crystal; space group; system; observed; theory; remark; result
elemental silver; -; +1.5% shear, axes [110] and [001]; -; DFT (r2SCAN); doubtful; "density of states within about 0.2 eV of the Fermi energy 0.257 states/eV per atom; strain-induced change in total energy 0.150 meV per atom"
MoZn9; R-3m; -; -; DFT-PBEsol; -; volume per atom 14.6 A^3/atom
tetragonal cesium mercury fluoride Cs₂HgF₄; I4/mmm; -; -; DFT (r2SCAN); -; "D_calc 5.75 g/cm^3; decomposition energy (negative if stable) -8 meV per atom; energy of cohesion 3.17 eV/atom"
cubic vanadium iron antimonide VFeSb; F4̄3m; at a pressure of 8 GPa; -; LDA (VWN); -; calculated E_g 0.29 eV
CaRu2Os2B4; P-4m2; -; -; DFT-PBE; -; "D_calc 10.37 g/cm^3; decomposition energy (negative if stable) 104 meV per atom; energy of cohesion 6.58 eV/atom; DOS at E_F 0.73 per eV per atom"
trigonal HfWCN; P3m1; -; -; DFT (r2SCAN); -; "D_calc 14.42 g/cm^3; average distance from each atom to its closest neighbor 2.213 Å; a 2.987 Å; c 5.788 Å; mean distance d_avg of the 6 nearest atoms from the W site 2.183 Å"
orthorhombic potassium copper zirconium selenide KCuZrSe₃; Cmcm; -; -; a calculation of effective masses (r2SCAN on HSE06's structure, without spin-orbit coupling); -; "average hole effective mass 0.48 m_0; electron density-of-states effective mass 1.64 m_0; lightest principal electron mass 0.26 m_0; maximum directional electron effective mass 7.74 m_0; energy separation to the next conduction band at the CBM 0.10 eV; density of states effective mass of holes m_dh 0.97 m_0"
monoclinic cesium calcium thorium oxide Cs₂CaThO₄; P2/m; -; -; DFT (r2SCAN); -; "D_calc 6.27 g/cm^3; decomposition energy (negative if stable) 29 meV per atom; energy of cohesion 5.39 eV/atom"
monoclinic lead titanium oxide Pb₃TiO₆; Pm; -; -; DFT (r2SCAN); -; volume per atom 14.9 A^3/atom
tetragonal zinc indium telluride(100) surface; I4̄; -; -; HSE06, with the vacuum from r2SCAN+rVV10; -; "surface HSE06 ionisation potential (IP) 5.96 eV; surface hybrid-functional (HSE06) electron affinity at the most stable facet 4.13 eV"
Lu3TaN4; Pm-3m; -; -; DFT (r2SCAN); -; magnetization M 0.00 μB per atom
YMnFeO4; R3m; -; -; r2SCAN+U; -; "D_calc 4.85 g/cm^3; decomposition energy (negative if stable) 34 meV per atom"
tetragonal uranium oxyselenide; P4/nmm; -; -; DFT (r2SCAN); -; formation energy -2.69 eV/atom
monoclinic tin niobium sulfide SnNbS₃; P2₁/c; -; -; DFT (r2SCAN); -; "D_calc 4.44 g/cm^3; decomposition energy (negative if stable) 85 meV per atom; energy of cohesion 4.58 eV/atom; DOS at E_F 0.26 per eV per atom"
orthorhombic lithium lutetium oxide LiLuO₂; Pnma; temperature: 300; -; Boltzmann equation in PET-MAD, on a structure that the potential relaxed and DFT didn't; -; "ratio of coherences' conductivity κ_C to total lattice thermal conductivity at 300 K (Boltzmann equation, machine-learned force field) 6 %; fractional four-phonon scattering rate Γ_4/Γ_tot of heat-carrying phonons at 300 K from the Boltzmann transport equation (BTE) using an ML interatomic potential 5 %; phonon mean free path at which the normalized cumulative κ_L reaches 0.5 (BTE with an MLFF, T = 300 K) 32.9 nm"
orthorhombic lutetium iron germanide LuFe₄Ge₂; Pnnm; -; -; DFT (r2SCAN); -; magnetization M 1.37 μB per atom
cubic thallium palladium chloride TlPdCl₃; Pm3̄m; -; -; r2SCAN+rVV10; -; "D_calc 5.94 g/cm^3; decomposition energy (negative if stable) 0 meV per atom; energy of cohesion 3.08 eV/atom; DOS at E_F 0.22 per eV per atom"
hexagonal lithium barium fluoride; P6₃/mmc; -; LiBaF3 (Pm-3m): density = 5.237 g/cm³ (single crystal, 293 K, X-ray density); DFT (r2SCAN); -; "D_calc 5.27 g/cm^3; decomposition energy (negative if stable) 24 meV per atom; energy of cohesion 5.02 eV/atom"
tetragonal K₃Bi₂O₂F₅; I4/mmm; -; -; DD-r2SCANH with spin-orbit coupling; -; E_g^dir − E_g (DD-r2SCANH) 0.02 eV
orthorhombic Hg₂AsCl; Pmma; -; -; r2SCAN+D4; -; formation energy -0.37 eV/atom
NdCrO3; Pnma; -; optical gap = 3.1 eV (at room temperature, from a Tauc plot of absorption, on a polycrystal); hybrid DFT (HSE06); 4f levels left out; calculated minimum vertical gap between the valence and conduction bands 4.47 eV
Ag3Hg2; R-3m; no spin; -; DFT (r2SCAN); -; volume per atom 19.9 A^3/atom
hexagonal intermetallic Zr₃Ti₃RuBi₂; P6̄2m; -; -; DFT (r2SCAN); -; "largest atom-resolved magnetic moment 0.78 Bohr magnetons; saturation magnetic polarisation J_s 0.00 T; abs(P(E_F)) 0.0 %; magnetic energy difference ΔE = E_other − E_FM (lowest-energy other order) -9 meV per magnetic atom"
Ta3NbC4; Pm-3m; -; -; PET-OMat-S (machine-learned potential); -; lowest zone-centre optic mode frequency (negative when imaginary) 139.5 cm⁻¹